{"compound": "Ga3Sb2As", "space_group": "Cmc21", "method": "r2SCAN+rVV10", "electron effective mass [m_e]": 0.13}
{"compound": "beryllium tin fluoride BeSnF4", "space_group": "Pbcn", "method": "HSE06 hybrid DFT", "computed least direct gap [eV]": 5.14}
{"compound": "iron diantimonide(001) surface", "space_group": "Pnnm", "method": "RPBE", "adsorption energy of C by RPBE [eV]": 3.28, "adsorption energy of O by RPBE [eV]": 0.25, "adsorption energy of C less that of O by RPBE [eV]": 3.03}
{"compound": "lithium barium copper arsenide LiBa2CuAs2", "space_group": "P-6m2", "method": "r2SCAN, averaged at 300 K", "mean hole mass [mₑ]": 0.37}
{"compound": "NaSrCu2F7", "space_group": "C2/c", "method": "r2SCAN meta-GGA", "magnetic moment [μB/atom]": 0.00}
{"compound": "B2NAs", "space_group": "P-4m2", "system": "+1% biaxial strain in the (001) plane", "method": "r2SCAN meta-GGA", "volume [Å³/atom]": 9.7}
{"compound": "cubic perovskite potassium metatantalate", "system": "-4.5% uniaxial strain along [001]", "method": "PET-OMAD-S (machine-learned potential)", "volume [Å³/atom]": 12.3, "measured": "unstrained KTaO3 (Pm-3m): volume 12.69 Å³/atom (298 K, diffraction)"}
{"compound": "CsLuSiS4", "space_group": "P212121", "method": "a fit to the RPA's screening (on r2SCAN's bands)", "inverse range of the screening [Å⁻¹]": 1.25}
{"compound": "Nb9O21(PO4)", "space_group": "C2", "method": "r2SCAN meta-GGA", "density [g/cm³]": 4.48, "energy above competing phases [meV/atom]": -8, "cohesive energy [eV/atom]": 6.64}
{"compound": "TlBI4", "space_group": "I-42m", "method": "r2SCAN meta-GGA", "magnetic moment [μB/atom]": 0.00}
{"compound": "lead scandium chloride Pb3ScCl9", "space_group": "R-3", "method": "r2SCAN, of the electrons alone, at long wavelengths", "refractive index": 2.001, "birefringence": 0.033}
{"compound": "cesium rubidium silver fluoride CsRbAgF6", "space_group": "Cm", "method": "r2SCAN meta-GGA", "volume [Å³/atom]": 17.8}
{"compound": "Ba3LuSb2O9", "space_group": "Immm", "method": "r2SCAN meta-GGA", "density [g/cm³]": 7.27, "energy above competing phases [meV/atom]": 22, "cohesive energy [eV/atom]": 5.44}
{"compound": "barium neodymium silver sulfide BaNdAgS3", "space_group": "Cmcm", "method": "r2SCAN+rVV10", "density [g/cm³]": 5.34, "energy above competing phases [meV/atom]": -21}
{"compound": "Hf3Zr2S9Se", "space_group": "Cm", "system": "isolated sheet, 1 layer", "method": "DFT-LDA", "surface electron affinity [eV]": 5.37}
{"compound": "lutetium tungsten oxide LuWO4", "space_group": "P-1", "method": "r2SCAN meta-GGA", "magnetic moment [μB/atom]": 0.00}
{"compound": "normal spinel magnesium orthostannate", "space_group": "Fd-3m", "method": "r2SCAN meta-GGA", "magnetic moment [μB/atom]": 0.00}
{"compound": "LiY2S2F3", "space_group": "P4mm", "method": "r2SCAN meta-GGA", "computed band gap [eV]": 1.33}
{"compound": "sodium hexafluoroplatinate(IV)", "space_group": "P321", "method": "r2SCAN meta-GGA", "volume [Å³/atom]": 14.2}
{"compound": "Sr2ThMn2As4", "space_group": "R-3m", "method": "HSE06 hybrid DFT", "computed band gap [eV]": 0.57}
{"compound": "nickelous sulfate", "space_group": "Cmcm", "method": "GGA-PBE", "magnetic moment [μB/atom]": 0.00}
{"compound": "PtZn", "space_group": "Pm-3m", "method": "r2SCAN meta-GGA", "magnetic moment [μB/atom]": 0.00}
{"compound": "white tin (elemental tin)", "system": "at 3 GPa", "method": "GFN1-xTB (tight binding)", "lowest optical phonon at the zone centre (negative if imaginary) [cm⁻¹]": -54.27}
{"compound": "protactinium nickel germanide PaNiGe", "space_group": "F-43m", "method": "r2SCAN meta-GGA", "density [g/cm³]": 10.33, "cohesive energy [eV/atom]": 5.54, "states at Fermi level [per eV per atom]": 0.845}
{"compound": "Cs2Au2ICl5", "space_group": "I4mm", "method": "r2SCAN+rVV10", "density [g/cm³]": 5.07, "energy above competing phases [meV/atom]": 27, "cohesive energy [eV/atom]": 2.93}
{"compound": "SnS, doped with 10^19 cm⁻³ Na, grown at 700 °C with anion share 1", "method": "HSE (33% exact exchange) defect energies in mass action", "log10 of the holes per cm³": 19.78, "log10 of the solubility per cm³": 20.22, "supersaturation [eV]": -0.350}
{"compound": "beryllium zirconium nitride BeZrN2", "space_group": "Pnma", "method": "the RPA on the volume (on PBEsol's orbitals)", "volume by the RPA [Å³ per atom]": 10.46}
{"compound": "sodium tantalum selenide NaTa2Se6", "space_group": "C2/m", "method": "r2SCAN meta-GGA", "magnetic moment [μB/atom]": 0.00}
{"compound": "zinc monoselenide", "space_group": "Cmc21", "method": "GGA-PBEsol", "shear modulus (Hill average) [GPa]": 28.20, "Young's modulus (Hill average) [GPa]": 73.89, "highest zone-centre vibration of the computed cell [cm⁻¹]": 218.3, "Poisson's ratio (Hill average)": 0.310, "longitudinal speed of sound in a polycrystal [km/s]": 4.378, "transverse speed of sound in a polycrystal [km/s]": 2.297, "measured": "ZnSe (F-43m): shear modulus 29 GPa (polycrystal, 298 K), Young's modulus 70.3 GPa (polycrystal, CVD), longitudinal speed of sound 4.58 km/s, transverse speed of sound 2.46 km/s; ZnSe (sphalerite, F-43m): Poisson's ratio 0.28 (CVD material)"}
{"compound": "beta-cristobalite silicon(IV) oxide", "space_group": "I-42d", "system": "+2.25% biaxial strain in the (001) plane, other dimensions held", "method": "BKS (force field)", "remark": "doubtful", "energy relative to the unstrained cell [meV/atom]": 18.68, "mean in-plane stress, positive in tension [GPa]": 7.526}
{"compound": "lithium thorium oxide Li2ThO3", "space_group": "Immm", "method": "r2SCAN meta-GGA", "density [g/cm³]": 7.35, "cohesive energy [eV/atom]": 5.79}
{"compound": "lithium nickel oxide Li2Ni3O6", "space_group": "P-1", "method": "r2SCAN+U", "computed least direct gap [eV]": 0.85}